r2SCAN+rVV10 gives triclinic Rb₇NaZn₂O₆ (P-1, no. 2) a density of 4.30 g/cm^3, an energy relative to competing phases of -2 meV per atom and a cohesive energy E_c of 3.11 eV/atom.
GGA-PBEsol predicts that monoclinic B₄PN₃ (Cm, no. 8) has a calculated Vickers hardness (empirical relation) of 38.70 GPa, an isotropic aggregate V_P of 13.74 km/s, a polycrystalline transverse sound velocity of 8.787 km/s and a Debye temperature from elastic wave velocities of 1484 K.
PBEsol+DMFT at 600 K gives YNiO3 (Pnma) (double counting: following, kelvin: 600) a relative DMFT spectral weight of the magnetic ions at the poorer gap edge (taken as 0 for no gap or a gap set by a wide band) of 0.0 %.
r²SCAN predicts that hexagonal TaP (P6₃/mmc, no. 194) has a calculated energy gap of 0.0 eV. Measurements on TaP (I41md) find a band gap of 0 eV (metallic, no gap).
GGA-PBE gives cubic LiMgPdCd (F-43m, no. 216) (remark: without LO-TO splitting) an ω_max(Γ) of 338 1/cm.
r²SCAN predicts that Gd2OsO7 (Cmcm) has a density of 6.47 g/cm^3, an energy relative to competing phases of 21 meV per atom and a cohesive energy E_c of 5.96 eV/atom.
GGA-PBEsol gives CuPt-ordered InAlP2 (R3m) (remark: without LO-TO splitting) an ω_max(Γ) of 419 1/cm.
HSE06 gives cubic perovskite PbGeO₃ a calculated smallest valence-to-conduction band separation at the same k-point of 2.95 eV.
HSE06 gives triclinic KNaBe₂F₆ (P-1, no. 2) a calculated energy gap of 9.0 eV.
GGA-PBEsol gives B11 TiAg a bulk modulus K of 123 GPa.
WC gives cubic Pb₂MgWO₆ (Fm-3m, no. 225) a calculated energy gap of 2.4 eV.
r²SCAN predicts that hexagonal LuGaO₂ (P6₃mc, no. 186) has a heat of formation of -2.4 eV/atom.